Simulation summary

Electrons in Pb3SnTe4 (space group Pm-3m) was studied in r²SCAN + SOC (remark: The undoped crystal's own electrons and holes change the coefficient by 10 μV/K or more up to 10¹⁹ per cm³ at 300 K, up to 10¹⁹ at 600 K and up to 10²⁰ at 900 K, and the second set's often at heavier doping and lower temperature too. Those values hang on the overlap, and on giving electrons and holes the same relaxation time. r2SCAN can close a real gap. HSE06 gives these bands no gap), where its Seebeck coefficient at 300 K and a carrier concentration of 1e+18 cm⁻³ equals -5 μV/K, its Seebeck coefficient at 300 K and a carrier concentration of 1e+19 cm⁻³ equals -56 μV/K and its Seebeck coefficient at 300 K and a carrier concentration of 1e+20 cm⁻³ equals -55 μV/K.
Within DFT-LDA, Cs₃PSeS₂ (space group Cc) (remark: doubtful: it includes the strain energy of another functional's geometry) is found to have a heat of formation of -1.00 eV atom⁻¹.
Ti₄FeCu (space group P4/mmm) was studied in r²SCAN, where its electronic DOS at the Fermi energy equals 0.57 per eV per atom.
Ru₂CuAl (space group Pmmm) was studied in MACE-MPA-0 (machine-learned potential) (remark: without LO-TO splitting), where its highest-frequency Γ mode without LO–TO splitting equals 290 1/cm.
Within anisotropic Eliashberg theory in r²SCAN, LiB (space group R3̄m) (spin-orbit: if heavy) is found to have an anisotropic Eliashberg Tc (r2SCAN, with any spin-orbit correction) of 20.3 K.
KTaS₄ (space group C2/c) was studied in r²SCAN+rVV10 shifted to the HSE06 gap, where its long-wavelength index of refraction equals 2.52, its optical permittivity ε_opt equals 6.35, its index of refraction at 589 nm equals 3.07, its Δn (long-wavelength limit) equals 0.386, its birefringence at 589 nm equals 0.776 and its photon energy at which the direct absorption coefficient reaches 1 μm⁻¹ equals 1.86 eV.
A sheet of PtPd2Te3Se3 (space group R3) (3 layers) was studied in r²SCAN+D3(BJ), where its cleavage energy Ecl equals 0.77 J m⁻².
orthorhombic SnSe (space group Pnma) was studied in vdW-DF3-opt2, where its unit-cell edge length a equals 11.596 Å, its cell length b equals 4.188 Å and its lattice parameter c equals 4.453 Å. Experiment gives SnSe (Pnma) a = 11.515, b = 4.159, c = 4.451 Å (on the paper's own axes).
Within r²SCAN, Nb₅Se₂S₂ (space group C2/m) is found to have a niobium 4d density of states at the Fermi energy per eV per niobium atom of 0.78, a selenium 4p density of states at the Fermi energy per eV per selenium atom of 0.13 and a sulfur 3p density of states at the Fermi energy per eV per sulfur atom of 0.11.
TaV₂O₆ (space group P1) was studied in r²SCAN+U and HSE06 (remark: signs depend on the cell's orientation), where its e21 component of the piezoelectric stress tensor equals 0.20 C/m², its e22 component of the piezoelectric stress tensor equals -0.50 C/m², its e23 component of the piezoelectric stress tensor equals -0.81 C/m², its e24 component of the piezoelectric stress tensor equals -0.14 C/m², its e25 component of the piezoelectric stress tensor equals 0.02 C/m² and its e26 component of the piezoelectric stress tensor equals -0.32 C/m².
Au₂HgSiS₂Se₂ (space group Fmm2) was studied in PET-MAD-S 1.6+D3(BJ) (machine-learned potential), where its atomic volume equals 23.2 Å^3/atom.
Sc₅Zn₂Sn (space group I4/mcm) was studied in r²SCAN, where its reflectance at a wavelength of 450 nm equals 44 %, its reflectance at a wavelength of 550 nm equals 41 %, its reflectance at a wavelength of 633 nm equals 44 % and its reflectance at a wavelength of 650 nm equals 47 %.